Computed values

Crystal; Symmetry; Case; lab value; Functional; Remark; Result
hexagonal CeNi2Al; P63/mmc; -; -; r²SCAN; -; theoretical bandgap 0.00 eV
monoclinic LiAsSe2; Cc; -; volume = 21.74 Å³/atom (100 K, diffraction); PET-OMAD-S (machine-learned potential); -; cell volume per atom 20.9 Å³ per atom
orthorhombic GdFeTiO5; Pbam; -; -; r2SCAN+U; -; cell volume per atom 11.7 Å³ per atom
trigonal Al2O3; P3121; -; Al2O3 (R-3c): volume = 8.47 Å³/atom (diffraction); GGA-PBE; -; cell volume per atom 12.4 Å³ per atom
monoclinic LaInI4; C2/m; -; -; AMSET (r2SCAN's bands fitted to HSE06's, with spin-orbit coupling); -; "S (AMSET, p = 10¹⁹ cm⁻³, T = 300 K) 275 uV/K; intrinsic hole–polar-phonon scattering rate at 300 K 313.9 per ps; POP share of the total hole scattering rate at 300 K (pure crystal) 90 %"
cubic Laves phase PuNi2; Fd-3m; -; volume = 15.29 Å³/atom (diffraction); GGA-PBE; -; cell volume per atom 15.1 Å³ per atom
cubic ScN; Fm-3m; on the lattice of TiN; -; GGA-PBEsol; -; "mean distance to the closest neighbouring atom 2.102 Å; mean Sc-site bond distance (CN = 6) 2.102 Å"
hexagonal AcAuZn; P63/mmc; -; -; r²SCAN; -; "mass density 10.65 g/cm^3; energy above the convex hull of competing phases -13 meV per atom; cohesive energy Ec 3.51 eV/atom; density of states at the Fermi level 0.67 per eV per atom"
α-Zr2N2S; -; -1% biaxial strain in the (0001) plane; unstrained Zr2N2S (P-3m1): volume = 14.43 Å³/atom (diffraction); GGA-PBE; -; cell volume per atom 14.6 Å³ per atom
tetragonal ordered Ga0.5Al0.5N; P4/mmm; -1.2% biaxial strain in the (001) plane; -; r²SCAN; -; theoretical bandgap 1.73 eV
hexagonal ZnSe; P63/mmc; -; ZnSe (zincblende, F-43m): formation enthalpy = -163.2 kJ/mol (300 K); LAK; -; formation energy per atom -0.49 eV/atom
zircon-type LuPO4; -; -; band gap = 8.3 eV; HSEsol; -; theoretical bandgap 7.86 eV
tetragonal Cs3Mg2F7; I4/mmm; -; -; a hybrid's calculation of manganese's light (HSE06 ΔSCF on r2SCAN+U's structure, scaled to measurement); -; photon energy of Mn(II) emission 2.23 eV
hexagonal LuAuGe; P63mc; +4.5% biaxial strain in the (0001) plane; unstrained LuAuGe (P63mc): a = 4.378, c = 7.114 Å (diffraction); GGA-PBEsol; -; "a-axis lattice constant 4.578 Å; lattice constant c 6.816 Å; mass density 11.93 g/cm^3; mean distance to the closest neighbouring atom 2.797 Å; shortest Au–neighbor distance in the first coordination shell 2.723 Å; distance from Au to its farthest first-shell neighbor 2.946 Å"
trigonal AlBP2; P3m1; -0.5% biaxial strain in the (11-20) plane; -; GGA-PBEsol; doubtful: the gap is so narrow that the bands may be inverted; hole conductivity effective mass (directional harmonic mean) 0.410 mₑ
tetragonal RbRh2Bi2; I4/mmm; -; -; r2SCAN+rVV10; -; "hyperbolic window width ΔE 0.00 eV; CIELAB chroma C*ab 6; L* value 73; a* value -2; color coordinate b* 6; minimum ħω_p over polarizations 2.35 eV"
(11-21)-oriented hexagonal AcSi2 surface; P6/mmm; -; -; GGA-PBE; -; surface energy γ 0.73 J/m²
Be2TeSe; P-4m2; -; -; LDA; -; "Voigt–Reuss–Hill shear modulus 49.04 GPa; VRH Young's modulus 120.2 GPa; frequency of the highest optical mode at Γ in the computed cell 604.7 1/cm; polycrystalline Poisson's ratio ν (Hill average) 0.226; vL (polycrystal) 5.293 km s⁻¹; transverse wave speed cT in a polycrystalline solid 3.151 km s⁻¹"
Sr2IrNbO6; I4/m; -; -; r2SCAN+rVV10; -; magnetic moment per atom 0.00 Bohr magnetons per atom
layered LiRhO2; R-3m; -2% biaxial strain in the (0001) plane; -; GGA-PBEsol; -; cell volume per atom 9.1 Å³ per atom
TaB; Cmcm; -; -; PET-OMAD-S (machine-learned potential); -; frequency of the lowest Γ-point optical mode (negative values denote imaginary frequencies) 161.9 1/cm
hexagonal Li2NbO2F; P63/mmc; -; -; r²SCAN; -; theoretical bandgap 2.08 eV
hexagonal Li2RuN; P6/mmm; -; -; GGA-PBE; -; magnetic moment per atom 0.00 Bohr magnetons per atom
orthorhombic SrTaNb2O6; Amm2; -; -; MS2; -; theoretical bandgap 0.00 eV